Calculated properties

Q: What does r2SCAN meta-GGA give for U3O8 (P-31m)?
A: The largest spin moment on one atom is 0.965 μB and the energy relative to the Cmmm structure is 259.5 meV/atom.

Task: estimate the r2SCAN+rVV10 result for monoclinic Tl$_{2}$PbHg$_{2}$Se$_{4}$ (C2/m).
Answer: energy above hull 52 meV/atom, cohesive energy 2.60 eV/atom, density 8.58 g/cm³ and formation energy with spin-orbit coupling -0.315 eV/atom

Task: estimate the r2SCAN+U result for monoclinic Bi$_{2}$MgMnO$_{6}$ (P2$_{1}$/c).
Answer: quadrupole coupling size (Mg) 1.89 MHz, highest NQR line (Mg) 0.518 MHz, field gradient Vzz (Mn) -0.71 ×10²¹ V/m², field gradient's asymmetry (Mn) 0.74, quadrupole coupling size (Mn) 5.67 MHz and highest NQR line (Mn) 1.57 MHz

Q: What does r2SCAN meta-GGA give for monoclinic Ba$_{4}$Te$_{2}$SeS (P2/m)?
A: The band gap's slope at 300 K (by vibrations at a fixed lattice) is -0.47 meV/K, the band gap's zero point shift (by vibrations at a fixed lattice) is -103 meV and the band gap's shift at 300 K (by vibrations at a fixed lattice) is -204 meV.

Task: estimate the r2SCAN with HSE06 band edges result for F on O's site in Nb2P4O15 (P21) (site 2a at 0.16 0.21 0.32, in the growth that favours it most) (remark: further charges may be stable).
Answer: formation energy with Fermi level at valence band top (charge +1) -3.65 eV

Task: estimate the r2SCAN meta-GGA result for a (010) film of Nb3Pd (about 9 Å thick ({110} on the underlying cubic axes), with Cr for the outermost Nb) (remark: doubtful: the run may have ended in a false, metastable or unconverged electronic or spin state).
Answer: net magnetic moment 1.46 μB/atom

Q: What does PBEsol+DMFT give for orthorhombic Ni$_{5}$Al (Cmmm)?
A: The largest lasting moment of a d shell in the paramagnet is 0.189 μB and the largest instantaneous moment of a d shell is 1.020 μB.

Task: estimate the HSE06 hybrid DFT result for rhombohedral RbIO$_{3}$ (R3m).
Answer: calculated band gap 3.97 eV
Experiment gives it a band gap of 4.0 eV (powder).

Task: estimate the r2SCAN+rVV10 result for monoclinic Cs$_{6}$Au$_{2}$BrCl$_{3}$ (C2/m).
Answer: nearest neighbours (Cs–Cl) 3.46 Å, nearest neighbours (Cs–Au) 3.57 Å and nearest neighbours (Cs–Br) 3.58 Å

Task: estimate the r2SCAN meta-GGA result for Ca3Gd4O9 (R3).
Answer: mean on site force constant (Ca) 122 N/m, mean on site force constant (Gd) 249 N/m and mean on site force constant (O) 136 N/m

Q: What does r2SCAN+U give for rhombohedral Ba$_{4}$Mn$_{3}$HfO$_{12}$ (R-3m)?
A: The rms displacement at 298 K (O, c) is 0.080 Å and the rms displacement at 298 K (O, perpendicular to c) is 0.080 Å.

Q: What does r2SCAN meta-GGA give for monoclinic MgTi$_{4}$N$_{5}$ (C2/m)?
A: The formation energy is -1.81 eV/atom.